Simulation summary

## RbAlS2 in Ama2
LDA results
remark: doubtful
hole mass (harmonic mean over directions): 1.803 m_e

## monoclinic gallia, nearest-neighbor Zr_Ga–C_O pair
HSE06 results
transition level above valence band (+1/-1): 3.25 eV
transition level below conduction band (+1/-1): 0.93 eV

## P3̄1m SrSb₂O₆(101̄1)/R3̄m MgAl₂Se₄(0001)
r²SCAN+rVV10 with HSE06 band edges results
valence offset (film less substrate): -3.06 eV
conduction offset (film less substrate): -0.17 eV

## FeCa₅O₆ in #12
r²SCAN+U results
rms displacement along one axis at 0 K (Ca): 0.044 Å
rms displacement along one axis at 0 K (Fe): 0.047 Å
rms displacement along one axis at 0 K (O): 0.058 Å

## Hf2SnS6, sheet
HSE06 results
lattice constant a: 6.337 Å
height between the outermost atoms: 2.889 Å

## tungstic oxide in #191
r²SCAN results
volume: 10.6 Å³ per atom
experiment: WO3 (P21/c): volume = 13.22 Å³/atom (diffraction)

## NbZnF₆ in #149
r²SCAN results
nearest neighbours (Nb–F): 1.99 Å
nearest neighbours (Zn–F): 2.03 Å

## tetragonal perovskite lead titanium oxide
HSE06+BSE results
reflectance at 589 nm: 19.34 %
refractive index at 589 nm: 2.570
experiment: refractive index = 2.6977 (at 589 nm)

## HgTl₂S₄ in #121
r²SCAN results
shear modulus: 14 GPa
Young's modulus: 35 GPa

## RuFeY in #74
r²SCAN results
unscreened plasma energy of free electrons: 3.83 eV
least unscreened plasma energy over polarisations: 3.38 eV
lowest plasmon: 8.98 eV
plasmonic quality −ε1/ε2 at 633 nm: 0.15
sunlight absorbed by an opaque piece: 38 %
daylight through a 10 nm film: 19 %

## In3Ga5P8 in P3m1
r²SCAN results
lowest optical phonon at the zone centre (negative if imaginary): 33.10 cm⁻¹
mean lattice thermal conductivity at 300 K: 33.70 W/(m K)
lattice thermal conductivity across the c axis at 300 K: 38.83 W/(m K)
lattice thermal conductivity along the c axis at 300 K: 23.44 W/(m K)
mean lattice thermal conductivity at 300 K with a single isotope of each element: 34.64 W/(m K)

## Os₂Mg₄NaH₁₃ in #194
r²SCAN shifted to the HSE06 gap results
onset of direct absorption at 1 per μm: 4.83 eV
computed onset above band gap: 0.29 eV
onset of direct absorption at 10 per μm: 5.40 eV
direct absorption at 589 nm: 0.00 per μm
efficiency of an ideal solar cell 0.5 μm thick by direct absorption: 0.0 %